Calculated properties

## KNa2Sb (Fm-3m), at 1.5 GPa
LDA results
volume: 25 Å³/atom

## CdTi (#129)
r²SCAN results
volume: 19 Å³/atom
experimental value: volume = 18.88 Å³/atom (diffraction)

## c-boron arsenide, -3% biaxial strain in the (001) plane
PBE results
volume: 13 Å³/atom
experimental value: unstrained BAs (F-43m): volume = 13.63 Å³/atom (diffraction)

## hexagonal Na3P (P63/mmc)
PBEsol results
volume: 23 Å³/atom
experimental value: volume = 23.32 Å³/atom (165 K, diffraction)

## PdYH3 (#187)
r²SCAN results
volume: 12 Å³/atom

## InPd2Ho (#225)
r²SCAN results
volume: 19 Å³/atom

## Heusler InZrAu2 (#225)
PBE results
volume: 20 Å³/atom
experimental value: volume = 19.05 Å³/atom (diffraction)

## rhombohedral germanium telluride
r²SCAN+D4 results
volume: 28 Å³/atom
experimental value: GeTe (Fm-3m): volume = 26.81 Å³/atom (diffraction)

## K4CrAgAs3 (P21/m)
r²SCAN results
volume: 31 Å³/atom

## ScHgCl4 (#2)
r²SCAN+rVV10 results
volume: 25 Å³/atom

## WTa (#123), 3 + 3 superlattice
LDA results
volume: 16 Å³/atom

## MgCa2BaSi2O8 (#147)
r²SCAN results
volume: 12 Å³/atom
experimental value: volume = 12.38 Å³/atom (diffraction)

## Gd2Ti5Te12 (P-3)
r²SCAN+rVV10 results
volume: 29 Å³/atom

## UCaF6 (#38)
r²SCAN+U results
volume: 13 Å³/atom

## Ba4SnS5 (I4)
r²SCAN+rVV10 results
volume: 31 Å³/atom

## rock-salt HfC (Fm-3m)
PBE results
volume: 12 Å³/atom

## RbSnTeCl (Pmm2)
HSE06 results
volume: 36 Å³/atom

## BaMg2As2 (I4/mmm)
HSE06 results
volume: 26 Å³/atom

## Al3NP2 (#156), -1.6% biaxial strain in the (11-20) plane
PBEsol results
volume: 17 Å³/atom

## BN (boron nitride) (#187)
LDA results
volume: 9 Å³/atom
experimental value: BN (F-43m): volume = 5.91 Å³/atom (diffraction)

## LuRb3Cl6 (#225)
PBE results
volume: 37 Å³/atom

## zincblende zinc sulfide
PBEsol results
volume: 19 Å³/atom
experimental value: volume = 19.78 Å³/atom (diffraction)

## YRbS2 (#166)
LDA results
volume: 25 Å³/atom
experimental value: volume = 26.95 Å³/atom (302 K, diffraction)

## AgY2LiS4 (#12)
r²SCAN results
volume: 21 Å³/atom

## AlTlSi2Te6 (#1)
HSEsol results
volume: 33 Å³/atom

## Ca3NSb (#221)
PBEsol results
volume: 22 Å³/atom
experimental value: volume = 22.87 Å³/atom (diffraction)

## In2FeMnO6 (#7)
r²SCAN+U results
volume: 11 Å³/atom

## rock-salt ScAs (Fm-3m), +1% biaxial strain in the (001) plane
PBE results
volume: 21 Å³/atom
experimental value: unstrained ScAs (Fm-3m): volume = 20.39 Å³/atom (diffraction)

## LiInS2 (lithium thioindate) (#65)
PBEsol results
volume: 24 Å³/atom
experimental value: LiInS2 (Pna21): volume = 22.43 Å³/atom (diffraction)

## hexagonal gallium nitride, at 8 GPa
GFN1-xTB (tight binding) results
volume: 12 Å³/atom
experimental value: GaN (P63mc) at ambient pressure: volume = 11.52 Å³/atom (diffraction)

## O3-RhNaO2 (#166), +3% biaxial strain in the (11-20) plane
PBE results
volume: 12 Å³/atom
experimental value: unstrained RhNaO2 (R-3m): volume = 10.75 Å³/atom (diffraction)

## rhombohedral aluminum fluoride
PBEsol results
volume: 11 Å³/atom
experimental value: volume = 10.92 Å³/atom (diffraction)